When C6H12Se2 (P-1, No. 2) is calculated with r2SCAN+D3(BJ), the ρ_calc is 1.943 g cm⁻³, the average nearest-neighbour interatomic distance is 1.186 Å, the a is 4.420 Å, the unit-cell parameter b is 9.613 Å, the c-axis length is 10.87 Å and the first-shell ⟨d⟩ at the Se site is 1.870 Å.

We ran r²SCAN on Cu4ScMg (F-43m, No. 216) (uniaxial strain ε = +2% along [111]) and found that its a is 7.028 Å, its ρ_calc is 6.191 g cm⁻³, its average nearest-neighbour interatomic distance is 2.608 Å, its shortest Cu–X distance (X in the first shell) is 2.456 Å, its longest Cu bond length in the first coordination shell is 2.517 Å and its average lateral strain is -0.439 %.

As measured, ZnCu2Ni (P4/mmm) has a volume of 12.01 Å³/atom (diffraction). When ZnCu2Ni (Pmm2, No. 25) is calculated with r²SCAN, the cell volume per atom is 11.5 Å³/atom.

When ScSrGe (P4/nmm, No. 129) is calculated with r²SCAN, the scandium 3d occupation number per atom is 1.8, the occupied Sc 3d band centre relative to E_F is -1.54 eV, the germanium 4s occupation number per atom is 1.6, the occupied Ge 4s band centre relative to E_F is -8.30 eV, the germanium 4p occupation number per atom is 3.9 and the occupied Ge 4p band centre relative to E_F is -2.03 eV.

When Mo0.75W0.25Se2 on ZrSe2 is calculated with r2SCAN+rVV10 with HSE06 band edges (remark: this method failed a lab check: barrier for holes), the valence-band offset (bottom layer minus the top layer) is -0.400 eV.

When the point defect Cl_O in defect spinel Ti3Zn2O8 (atomic position 24e: 0.11, 0.14, 0.39) is calculated with r2SCAN with HSE06 band edges (remark: further charges may be stable), the FWHM at 300 K of the luminescence from hole capture by a centre of charge 0 is 0.58 eV.

When Ba2PdAu3Ga4 (P-4m2) is calculated with HSE, the compression modulus is 64 GPa.

We ran r2SCAN+rVV10 on CuBaSe2 (P4/nmm, No. 129) and found that its Ba-site V_zz is 5.11 ×10²¹ V/m², its (V_xx − V_yy)/V_zz at the Ba site is 0.00, its absolute value of the nuclear quadrupole coupling constant of barium is 29.2 MHz, its highest Ba NQR frequency is 14.6 MHz, its Cu-site V_zz is -6.13 ×10²¹ V/m² and its (V_xx − V_yy)/V_zz at the Cu site is 0.00.

We ran r2SCAN+rVV10 on GeAsTe glass (atomic ratio Ge:As:Te = 18:30:52) (remark: a learned potential made the glass) and found that its harmonic vibrational heat capacity per unit mass at 100 K is 0.186 J/g·K, its harmonic vibrational heat capacity per unit mass at 150 K is 0.213 J/g·K, its harmonic vibrational heat capacity per unit mass at 200 K is 0.226 J/g·K, its harmonic vibrational heat capacity per unit mass at 250 K is 0.232 J/g·K, its harmonic vibrational heat capacity per unit mass at 300 K is 0.236 J/g·K and its harmonic vibrational heat capacity per unit mass at 400 K is 0.240 J/g·K.

We ran r2SCAN+rVV10 with HSE06 band edges on a LaRh(010) contact on Ca2ZnN2(001) (remark: this method failed a lab check: a barrier's change between two metals on one substrate) and found that its electron Schottky barrier is 0.28 eV and its hole Schottky barrier is 1.32 eV.

We ran r²SCAN on PtIrCa6 (P-31c, No. 163) and found that its reflectivity (450 nm) is 44 %, its reflectivity (550 nm) is 55 %, its reflectivity (633 nm) is 58 % and its reflectivity (650 nm) is 59 %.

We ran r2SCAN+rVV10 with HSE06 band edges on the AgMg(110)–diamond-structured C(001) interface and found that its electron Schottky barrier is 4.46 eV.